## Gd3BiO4Br4 (Amm2)
r2SCAN+rVV10 results
theoretical band gap: 3.9 eV

## amorphous lanthanum silicon zirconium oxide (Si/(La+Si+Zr) = 0.3, Zr/(La+Si+Zr) = 0.11)
r2SCAN+rVV10 results
remark: a learned potential made the glass
harmonic heat capacity (500 K): 0.466 J/(g K)
harmonic heat capacity (600 K): 0.482 J/(g K)

## Tl2PbThSe4 (P2/m)
r2SCAN+SOC results
valence spin splitting: 0.00 meV
valence spin splitting coefficient α: 0.00 eV Å
conduction spin splitting: 0.00 meV
conduction spin splitting coefficient α: 0.00 eV Å

## AuIn2 (Fm-3m), -1.6% uniaxial strain along [111]
DFT-HSE06 results
lowest optical phonon at the zone centre (negative if imaginary): 113.2 cm⁻¹

## gallosilicate sodalite Na4Ga3Si3O12Cl
DFT-r2SCAN results
remark: signs depend on the cell's orientation
Pockels coefficient (r41): -0.75 pm/V

## MnPd5Cu6 (Immm)
DFT-r2SCAN results
states at the Fermi level per eV per atom of its element (Mn 3d): 0.14
states at the Fermi level per eV per atom of its element (Pd 4d): 0.21
states at the Fermi level per eV per atom of its element (Cu 3d): 0.12

## Sr2Zn5Al (Cmcm)
DFT-r2SCAN results
reflectance (450 nm): 54 %
reflectance (550 nm): 66 %
reflectance (633 nm): 68 %
reflectance (650 nm): 68 %

## La2OSeF2 (R-3m), bromine-on-selenium substitution, under the most favorable growth conditions for the defect
r2SCAN with HSE06 band edges results
remark: further charges may be stable
formation energy with Fermi level in mid gap: -0.40 eV

## Na3Ti2VTe6 (C2/m)
r2SCAN+rVV10 shifted to the HSE06 gap results
theoretical onset above band gap: 0.25 eV
onset of direct absorption at 10 per μm: 1.06 eV
direct absorption at 589 nm: 17 per μm
efficiency of an ideal solar cell 0.5 μm thick by direct absorption: 9.9 %

## luzonite-type InGa3As4, neutral vacant arsenic site, As-rich growth conditions
r2SCAN+rVV10 results
unrelaxed formation energy: 3.72 eV

## La5InAl2 (I4/mcm)
DFT-r2SCAN results
magnetisation: 0.018 T
spin polarisation at Fermi level: -5 %

## stannic sulfide (Ibam)
r2SCAN+rVV10 results
energy above hull: 157 meV/atom
cohesive energy: 3.57 eV/atom
density: 3.49 g/cm³
formation energy with spin-orbit coupling: -0.360 eV/atom
measured: SnS2 (P-3m1): cohesive energy 3.49 eV per atom (heats of formation), formation enthalpy -150 kJ/mol (298 K, thermochemical tables); SnS2 (hexagonal, P-3m1): density 4.51 g/cm³

## BaYMn2O5 (P4/nmm)
r2SCAN+U results
shear modulus: 71.6 GPa
Young's modulus: 183 GPa
Poisson ratio: 0.27
density: 5.86 g/cm³
hydrostatic bulk modulus: 127 GPa
universal anisotropy index: 0.75

## disodium diselenide (10-11) (P63/mmc), terminated by half a layer of Na over Na and Se
r2SCAN+rVV10 results
surface energy: 0.4 J/m2

## Rb2TeSeS4 (P1), uniaxial strain ∥ [001]: +2.4%, transverse dimensions constant
DFT-HSE06 results
mean distance to the nearest neighbour: 2.463 Å
shortest distance from Te to its first shell of neighbours: 2.585 Å
longest distance from Te to its first shell of neighbours: 2.840 Å

## Ge(110)/FeSe2(101)
r2SCAN+rVV10 results
work of separation: 1.34 J/m²
shortest distance across: 2.39 Å